GGA-PBEsol gives rocksalt NaCl (+0.8% [110] uniaxial strain) a wavenumber of the lowest-lying optical phonon at the Brillouin zone centre (negative if imaginary) of 166.9 cm-1. GGA-PBEsol predicts that IrAgNiAl3 (#99) has a wavenumber of the lowest-lying optical phonon at the Brillouin zone centre (negative if imaginary) of 68.15 cm-1, an ab-plane electron-phonon resistivity at 300 K of 10.09 μΩ·cm, a c-axis electron-phonon resistivity at 300 K of 10.18 μΩ·cm, a λe-ph of 0.263 and an electronic mean free path at T = 300 K of 18.83 nm. PET-MAD-S 1.6 (machine-learned potential) gives ZnGeN2 (R-3m) a wavenumber of the lowest-lying optical phonon at the Brillouin zone centre (negative if imaginary) of 98.80 cm-1, a κl,avg (300 K) of 5.793 W/mK, a phonon thermal conductivity κph in the plane normal to c at 300 K of 6.539 W/mK, a c-axis component of the lattice thermal conductivity tensor at 300 K of 4.302 W/mK and an isotropic average of the lattice thermal conductivity tensor at 300 K in the absence of isotopic disorder of 5.867 W/mK. GGA-PBEsol predicts that zincblende CdTe (#216) (biaxially strained by -2% in the (001) plane) has a wavenumber of the lowest-lying optical phonon at the Brillouin zone centre (negative if imaginary) of 143.5 cm-1. GGA-PBEsol predicts that tetragonal PtS (biaxially strained by -1.5% in the (001) plane) has a wavenumber of the lowest-lying optical phonon at the Brillouin zone centre (negative if imaginary) of 106.9 cm-1. GGA-PBEsol predicts that ZrPtGe (#216) (-1% [110] uniaxial strain) has a wavenumber of the lowest-lying optical phonon at the Brillouin zone centre (negative if imaginary) of 176.6 cm-1. Experimentally, ZrO2 (P42/nmc) has a thermal conductivity of 2.5 W/(m K) (tetragonal, ceramic, 293 K, Y2O3-stabilised (Y-TZP)) and a thermal conductivity of 3 W/(m K) (tetragonal, ceramic, yttria-stabilised (Y-TZP)). GGA-PBEsol gives t-ZrO2 a wavenumber of the lowest-lying optical phonon at the Brillouin zone centre (negative if imaginary) of 117.5 cm-1, a κl,avg (300 K) of 5.641 W/mK, a phonon thermal conductivity κph in the plane normal to c at 300 K of 6.290 W/mK, a c-axis component of the lattice thermal conductivity tensor at 300 K of 4.343 W/mK and an isotropic average of the lattice thermal conductivity tensor at 300 K in the absence of isotopic disorder of 5.662 W/mK. PET-OMat-S (machine-learned potential) gives PtRuAgAl (#216) a wavenumber of the lowest-lying optical phonon at the Brillouin zone centre (negative if imaginary) of 126.2 cm-1. MACE-MPA-0 (machine-learned potential) gives RbN2 (#139) a wavenumber of the lowest-lying optical phonon at the Brillouin zone centre (negative if imaginary) of 126.8 cm-1. GGA-PBEsol predicts that YAg2 (#139) (fixed ScAg2 cell) has a wavenumber of the lowest-lying optical phonon at the Brillouin zone centre (negative if imaginary) of 149.0 cm-1. LDA predicts that Ir2CuAl (#123) has a wavenumber of the lowest-lying optical phonon at the Brillouin zone centre (negative if imaginary) of 74.28 cm-1. As measured, SiO2 (P42/mnm) at ambient pressure has a thermal conductivity of 80 W/(m K) (single crystal, 295 K, time-domain thermoreflectance). GGA-PBEsol predicts that rutile-type SiO2 (at a pressure of 7.5 GPa) has a wavenumber of the lowest-lying optical phonon at the Brillouin zone centre (negative if imaginary) of 206.7 cm-1, a κl,avg (300 K) of 104.6 W/mK, a phonon thermal conductivity κph in the plane normal to c at 300 K of 83.92 W/mK, a c-axis component of the lattice thermal conductivity tensor at 300 K of 145.8 W/mK and an isotropic average of the lattice thermal conductivity tensor at 300 K in the absence of isotopic disorder of 107.3 W/mK. Experimentally, ScB2 (P6/mmm) at ambient pressure has a resistivity of 15 μΩ cm (295 K). GGA-PBEsol predicts that AlB2-type ScB2 (P6/mmm) (at 1.5 GPa) has a wavenumber of the lowest-lying optical phonon at the Brillouin zone centre (negative if imaginary) of 430.8 cm-1, an ab-plane electron-phonon resistivity at 300 K of 7.274 μΩ·cm, a c-axis electron-phonon resistivity at 300 K of 8.526 μΩ·cm, a λe-ph of 0.301 and an electronic mean free path at T = 300 K of 14.09 nm. PET-OMat-S (machine-learned potential) gives InGa2PBi2 (I-4m2) a wavenumber of the lowest-lying optical phonon at the Brillouin zone centre (negative if imaginary) of 23.89 cm-1. rev-vdW-DF2 gives bulk Janus 2H-MoSSe a wavenumber of the lowest-lying optical phonon at the Brillouin zone centre (negative if imaginary) of 28.29 cm-1, a κl,avg (300 K) of 39.84 W/mK, a phonon thermal conductivity κph in the plane normal to c at 300 K of 57.95 W/mK, a c-axis component of the lattice thermal conductivity tensor at 300 K of 3.617 W/mK and an isotropic average of the lattice thermal conductivity tensor at 300 K in the absence of isotopic disorder of 45.12 W/mK. In the lab, CaSiO3 (wollastonite, P-1) shows a thermal conductivity of 2.5 W/(m K) and a thermal conductivity of 4.03 W/(m K) (polycrystal, 298 K, average over crystal orientations). GGA-PBEsol gives CaSiO3 (R-3c) a wavenumber of the lowest-lying optical phonon at the Brillouin zone centre (negative if imaginary) of 119.9 cm-1, a κl,avg (300 K) of 5.120 W/mK, a phonon thermal conductivity κph in the plane normal to c at 300 K of 5.296 W/mK, a c-axis component of the lattice thermal conductivity tensor at 300 K of 4.767 W/mK and an isotropic average of the lattice thermal conductivity tensor at 300 K in the absence of isotopic disorder of 5.135 W/mK. PET-OMat-S (machine-learned potential) gives β1-Cu3Al (#225) (biaxially strained by +2.4% in the (001) plane) a wavenumber of the lowest-lying optical phonon at the Brillouin zone centre (negative if imaginary) of 148.5 cm-1. PET-OMat-S (machine-learned potential) predicts that Ti2Li (#194) has a wavenumber of the lowest-lying optical phonon at the Brillouin zone centre (negative if imaginary) of 121.7 cm-1. PET-OMAD-S (machine-learned potential) gives CsCl-type RuSi (Pm-3m) (-1.5% uniaxial strain along [110]) a wavenumber of the lowest-lying optical phonon at the Brillouin zone centre (negative if imaginary) of 216.9 cm-1. r²SCAN gives Ru2CuNi (P3m1) a wavenumber of the lowest-lying optical phonon at the Brillouin zone centre (negative if imaginary) of 101.3 cm-1. GGA-PBEsol gives AlB2N2P (#156) a wavenumber of the lowest-lying optical phonon at the Brillouin zone centre (negative if imaginary) of 162.0 cm-1. GGA-PBEsol predicts that cubic antiperovskite Na3OCl (biaxially strained by +1% in the (001) plane) has a wavenumber of the lowest-lying optical phonon at the Brillouin zone centre (negative if imaginary) of 65.44 cm-1. GGA-PBE gives MgGeN2 (#166) a wavenumber of the lowest-lying optical phonon at the Brillouin zone centre (negative if imaginary) of 207.8 cm-1. PET-OMAD-S (machine-learned potential) gives SrWSe4 (#88) a wavenumber of the lowest-lying optical phonon at the Brillouin zone centre (negative if imaginary) of 15.39 cm-1.